Simulation summary

| Crystal | Space group | Case | measured | Functional | Remark | Result |
|---|---|---|---|---|---|---|
| niobium indium carbide MAX phase | P63/mmc, No. 194 | - | density 8.29 g/cm³ (X-ray diffraction) | r²SCAN | - | density 8.21 g/cm³; cohesive energy 6.24 eV/atom; states at Fermi level 0.42 per eV per atom |
| B3N2P | I-4m2, No. 119 | - | - | GFN1-xTB (tight binding) | - | elastic constant C33 535.3 GPa; elastic constant C44 264.2 GPa; Poisson's ratio (Hill average) 0.173; Vickers hardness (empirical estimate) 34.92 GPa; longitudinal speed of sound in a polycrystal 13.43 km/s; transverse speed of sound in a polycrystal 8.442 km/s |
| NaCl-type scandium monosulfide | - | +3% biaxial strain in the (111) plane | - | PET-MAD-S 1.6 (machine-learned potential) | without LO-TO splitting | highest zone-center phonon frequency 305 cm⁻¹ |
| W4O11Cl2 | P3m1, No. 156 | - | - | r²SCAN | - | formation energy -2.14 eV per atom |
| Ca3NiCu2 | Cmcm | - | - | GGA-PBE | - | formation energy -0.15 eV per atom |
| NbTi2CN2 | I4/mmm, No. 139 | - | - | r²SCAN | - | formation energy -1.49 eV per atom |
| LiPS2 | C2/c | - | - | HSE06+D3 | - | formation energy -0.77 eV per atom |
| PtYAs | F-43m, No. 216 | on the lattice of YPtSb | - | r²SCAN | - | mean distance to the nearest neighbour 2.851 Å; mean distance from the As site to its 4 nearest neighbours 2.851 Å |
| InNa5S4 | P21, No. 4 | - | - | r²SCAN | - | net magnetic moment 0.00 μB per atom |
| TaVC2(110) surface | P4/mmm, No. 123 | 10.8 Å film | - | GGA-PBEsol | - | theoretical band gap 0.00 eV |
| AlIrTi | I4mm, No. 107 | - | - | GGA-PBEsol | - | elastic Debye temperature 383.7 K |
| HfPtSi | F-43m | - | HfPtSi (Pnma): volume 15.91 Å³/atom (diffraction) | GGA-PBEsol | - | volume 18.4 Å³ per atom |
| ZrHf2S6 | C2/m, No. 12 | free-standing 2D crystal, 1 layer | - | LDA | - | surface electron affinity 5.49 eV |
| RuFeTi2 | Fm-3m, No. 225 | - | - | r²SCAN | - | theoretical band gap 0.00 eV |
| rhombohedral cesium germanium triiodide | - | - | band gap 1.6 eV | evGW0 | - | theoretical band gap 1.51 eV |
| TlLaBr6 | R3 | - | - | r²SCAN | - | density 4.51 g/cm³; energy above competing phases 57 meV/atom; cohesive energy 3.14 eV/atom |
| YAuTe2 | P21/c | - | - | a learned potential, which relaxed it where DFT didn't | - | volume, as a learned potential alone relaxes it 28.84 Å³ per atom; formation energy, as a learned potential alone relaxes it -0.956 eV per atom; energy above rivals, as a learned potential alone relaxes it 104 meV per atom |
| V3Ba2K2F12 | P3, No. 143 | - | - | r2SCAN+rVV10 | - | theoretical least direct gap 2.51 eV |
| Cu2Ca | Imma, No. 74 | - | - | GGA-PBEsol | - | formation energy -0.08 eV per atom |
| AuCuPd | I4mm, No. 107 | - | - | r²SCAN | - | formation energy -0.12 eV per atom |
| WSSe | - | free-standing 2D crystal, two layers, parallel, Se over a hollow | - | HSE | - | theoretical band gap 1.63 eV |
| MgTeSe | P213 | - | - | an optimally tuned hybrid (PBE-based, with a spin-orbit correction) | - | theoretical excess of the least direct gap over the band gap, by the optimally tuned hybrid 0.14 eV |
| theta-TaN | P-6m2 | - | - | GGA-PBE | - | density of states within about 0.2 eV of the Fermi level 0.034 states/eV per atom |
| BaScGeH | P-6m2 | - | - | GGA-PBEsol | - | volume 21.9 Å³ per atom |
| RbMnO2 | I-42d | - | - | r2SCAN+rVV10 | - | density 4.44 g/cm³; cohesive energy 4.39 eV/atom |
| YLa | Pmmn, No. 59 | - | - | r²SCAN | - | net magnetic moment 0.00 μB per atom |
| ZnNaAs | P4/nmm, No. 129 | - | - | PET-OMAD-S (machine-learned potential) | - | elastic constant C44 21.23 GPa; highest zone-centre vibration of the computed cell 223.1 cm⁻¹; Poisson's ratio (Hill average) 0.261; longitudinal speed of sound in a polycrystal 3.934 km/s; transverse speed of sound in a polycrystal 2.237 km/s; elastic Debye temperature 272.8 K |
| beryllium oxide | Pnnm, No. 58 | - | BeO (hexagonal, P63mc): formation enthalpy -610.9 kJ/mol (293 K) | r²SCAN | - | formation energy -2.97 eV per atom |
| boron subphosphide | R-3m, No. 166 | - | thermal conductivity 0.38 W/(cm K) (rhombohedral), thermal conductivity 0.38 W/(cm K) (polycrystal, 298 K, impure oligocrystalline sample) | GGA-PBEsol | - | lowest optical phonon at the zone centre (negative if imaginary) 324.1 cm⁻¹; mean lattice thermal conductivity at 300 K 193.3 W/(m K); lattice thermal conductivity across the c axis at 300 K 202.6 W/(m K); lattice thermal conductivity along the c axis at 300 K 174.7 W/(m K); mean lattice thermal conductivity at 300 K with a single isotope of each element 216.8 W/(m K) |
| BiTaOF6 | P21/m | - | - | HSE06, on the structure from r2SCAN, of the electrons alone, at long wavelengths | - | birefringence in HSE06 0.293; refractive index in HSE06 1.716 |
| Sr3RhC3N3 | P63/m, No. 176 | - | - | r²SCAN | - | volume 18.5 Å³ per atom |
| BiLaTe3 | C2/m, No. 12 | - | - | r2SCAN+rVV10 | without LO-TO splitting | highest zone-center phonon frequency 155 cm⁻¹ |